Calculated properties

Mobile electrons in BaSrTiSe4 (#11) was studied in HSE06 with spin–orbit coupling, where its absolute Seebeck coefficient S(T = 600 K) at doping level N = 1e+18 cm⁻³ equals -628 μV/K, its absolute Seebeck coefficient S(T = 600 K) at doping level N = 1e+19 cm⁻³ equals -431 μV/K, its absolute Seebeck coefficient S(T = 600 K) at doping level N = 1e+20 cm⁻³ equals -240 μV/K and its absolute Seebeck coefficient S(T = 600 K) at doping level N = 1e+21 cm⁻³ equals -81 μV/K.
Within r²SCAN, Ba2CaSnSe4 (P2/m) is found to have a length of lattice vector a of 7.722 angstrom, a lattice parameter b of 4.471 angstrom, a unit-cell edge length c of 7.780 angstrom, a D_calc of 4.911 g/cm³, an average nearest-neighbour interatomic distance of 3.107 angstrom and an interaxial angle β in the conventional cell of 109.4 deg.
Within r²SCAN+U, CaTi2O4 (I41/a) is found to have a bulk modulus K of 147 GPa.
Within r²SCAN, NiPdCu3 (P-1) is found to have a magnetic moment of 0.00 μB/atom.
When CdSiO3 (P21/c) is measured, the volume is 12.62 Å³/atom (293 K, diffraction). Within vdW-DF-cx, CdSiO3 (#14) is found to have a cell volume per atom of 12.8 Å3/atom.
PtAuF6 (P-1) was studied in r²SCAN and HSE06, where its maximum polar LO phonon wavenumber equals 643 cm^-1.
Zr2BS (#166) was studied in r²SCAN, where its principal EFG component V_zz at the Zr site equals 1.00 ×10²¹ V/m², its electric field gradient asymmetry η at the zirconium nucleus equals 0.00, its unsigned quadrupole coupling constant (QCC) of Zr equals 4.25 MHz, its maximum zirconium nuclear quadrupole resonance (NQR) frequency equals 1.28 MHz, its principal EFG component V_zz at the B site equals 0.07 ×10²¹ V/m² and its electric field gradient asymmetry η at the boron nucleus equals 0.00.
VRu2Si (#131) was studied in MACE-MPA-0 (machine-learned potential), where its bulk modulus K equals 275 GPa.